ZnSe(110)/GdTaO$_4$(001) heterojunction / r²SCAN+rVV10 with HSE06 band edges (remark: 4f levels left out) / valence offset (film less substrate) 2.82 eV / conduction offset (film less substrate) -0.438 eV
Cu3Ga3SiSe8 (P-4), Sn on Ga's site, site 2g at 0 0.5 0.74 / r²SCAN with HSE06 band edges / unpaired electrons (charge +1) 0.00 / unpaired electrons (charge 0) 1 / unpaired electrons (charge -1) 0.00
InNiSc (Pmma) / DFT-r2SCAN / density 6.81 g/cm³ / energy above competing phases 0 meV/atom / cohesive energy 4.22 eV/atom / states at Fermi level 0.72 per eV per atom
AgBGe$_2$O$_6$ (C2/c) / r²SCAN shifted to the HSE06 gap / refractive index at 589 nm (along b) 1.75 / refractive index at 589 nm (at 3° from a) 1.75 / refractive index at 589 nm (nearly perpendicular to the ab plane) 1.78
largely disordered Sr3Mo on amorphous Al2O3 with 4.5 O/nm² between them / DFT-r2SCAN (remark: a learned potential made the glass; this method failed its lab check) / effective work function 3.050 eV
Ca$_2$Ga$_3$GeRh$_4$ (P-4m2) / DFT-r2SCAN / absorption of a small sphere in water (400 to 700 nm) 22 μm²/μm³ / absorption of a small sphere in water (700 to 1350 nm) 5.3 μm²/μm³
Ir3Si4 (Pnma) / DFT-r2SCAN / mean phonon frequency (Ir) 139 cm-1 / mean phonon frequency (Si) 346 cm-1
trigonal HgGeWO6 (#149) / DFT-r2SCAN / electron density of states mass 0.80 m_e / effective density of conduction states at 300 K 1.8e+19 per cm³ / distance to the next conduction band 0.58 eV / hole mass 1.0 m_e / hole density of states mass 1.7 m_e / effective density of valence states at 300 K 5.4e+19 per cm³
RbB$_5$O$_6$(OH)$_4$·2H$_2$O(0 1 0) surface (Aea2), top layer H, then H, from the bulk band edges / DFT-HSE06 / surface electron affinity 0.28 eV
AuInLaZn (F-43m) / DFT-r2SCAN (remark: metallic, and in good metals electrons carry most of the heat) / bulk over shear modulus 3.34 / longitudinal sound speed 3.33 km/s / transverse sound speed 1.54 km/s / mean sound speed 1.73 km/s / Debye temperature 182 K / minimum lattice thermal conductivity 0.44 W/(m K)
monolayer α-In2Se3 (octahedral In down) on Ru(10-10) / r²SCAN+rVV10 (remark: the sheet didn't stay whole) / unrelaxed work of separation 3.775 J/m² / spacing 1.828 Å / work function of the contact 4.847 eV / change of vacuum level on adding the sheet -0.375 eV
BiSb$_3$Te$_6$(1 0 0) surface (Imm2), 8.7 Å thick / DFT-r2SCAN (remark: doubtful: the cells may differ in a second way, such as a distortion that only some of them made, so their differences needn't come from the stated change) / surface energy 0.10 J/m²
AsCuO$_3$ (R-3), free holes / HSE06 + spin-orbit coupling (remark: The holes are so heavy that they may hop rather than move in bands, which the calculation assumes) / Seebeck coefficient at 600 K (doping 1e+18 per cm³) 366 μV/K / Seebeck coefficient at 600 K (doping 1e+19 per cm³) 664 μV/K / Seebeck coefficient at 600 K (doping 1e+20 per cm³) 473 μV/K / Seebeck coefficient at 600 K (doping 1e+21 per cm³) 274 μV/K
Pd$_{12}$Pt$_3$Ru (P4/mmm), Mössbauer hyperfine parameters of 99Ru / DFT-r2SCAN / isomer shift against Ru metal (Ru) -0.29 mm/s / quadrupole coupling (Ru) 0.05 mm/s / field gradient Vzz (Ru) 0.64 ×10²¹ V/m² / field gradient's asymmetry (Ru) 0.00
Sr2GdO4 (Pbam) / DFT-r2SCAN / log moment slope with log volume 0.14 / hydrostatic bulk modulus 95.7 GPa
high quartz (silica) / DFT-r2SCAN / volume 13.7 Å³ per atom [measured: volume 13.23 Å³/atom (diffraction)]